First-principles data

crystal & symmetry & system & method & remark & result & observed \\
\hline
monoclinic Ac$_{2}$C$_{4}$O$_{6}$ & #12 & - & r2SCAN+rVV10 & - & wavenumber of the softest optical phonon 82 cm-1; maximum phonon frequency ω$_{max}$ at Γ (with NAC) 1828 cm-1; combined spectral width of the hyperbolic regions 473 cm-1; wavenumber of the lowest infrared-active vibration 93 cm-1 & - \\
tetragonal Br$_{3}$InNa$_{2}$ & #129 & - & r2SCAN+rVV10 & - & ⟨ħω_LO⟩ 18 meV; total (electronic + ionic) dielectric constant used for polaron modeling 14.6 & - \\
MoO$_{3}$-II & #11 & - & rev-vdW-DF2 & - & V/N 12.8 Å3/atom & MoO3 (Pnma): volume 12.68 Å³/atom (diffraction) \\
Co2Ni4B3 & I4/mcm & - & DFT-r2SCAN & - & formation enthalpy -0.24 eV atom⁻¹ & - \\
orthorhombic LaNi$_{2}$O$_{8}$Sr$_{3}$ & #38 & - & DFT-r2SCAN & - & V/N 12.7 Å3/atom & - \\
orthorhombic BLiO$_{2}$ & #46 & - & DFT-HSE06 & - & formation enthalpy -2.35 eV atom⁻¹ & BLiO2 (P21/c): formation enthalpy -246.7 kcal/mol (298 K) \\
hexagonal MoTe$_{4}$W & #187 & - & rVV10 & doubtful & hole conductivity effective mass (directional harmonic mean) 1.372 m0 & - \\
KAs4O6Cl & P6/mmm & - & DFT-r2SCAN & - & hole conductivity effective mass (directional harmonic mean) 1.340 m0 & - \\
cubic Ni$_{2}$O$_{4}$Pd & #227 & - & DFT-r2SCAN & - & density 6.57 g/cm3; ΔE vs. competing phases 138 meV per atom; E$_{coh}$ per atom 4.33 eV atom⁻¹; total DOS at the Fermi energy 0.51 per eV per atom & - \\
tetragonal Na$_{5}$SnTe & #123 & - & DFT-r2SCAN & - & calculated band gap 0.00 eV & - \\
orthorhombic Fe$_{3}$Mg$_{3}$O$_{8}$ & #44 & - & r2SCAN+U & - & density 4.15 g/cm3; ΔE vs. competing phases 47 meV per atom; total DOS at the Fermi energy 0.22 per eV per atom & - \\
KBaInP2 & Cmc21 & - & DFT-PBE & - & magnetization M 0.00 μ_B/atom & - \\
NiPtCl6 & R-3 & - & DFT-PBE & - & density 4.55 g/cm3; ΔE vs. competing phases 78 meV per atom; E$_{coh}$ per atom 2.82 eV atom⁻¹ & - \\
hexagonal Be & #194 & at 2.5 GPa & PBE+D3 & - & lowest Γ-point phonon frequency excluding acoustic modes (imaginary reported as negative) 487.3 cm-1 & - \\
hexagonal CePtSn & #186 & - & DFT-r2SCAN & - & magnetization M 0.00 μ_B/atom & - \\
Si(NH)–O–Si dimer terminated by H on the left and CH$_{3}$ on the right & - & - & VASP (PBE, initial state) & - & ΔE$_{B}$(N 1s) -0.24 eV; Si 2p binding energy shift of the right atom 0.51 eV & - \\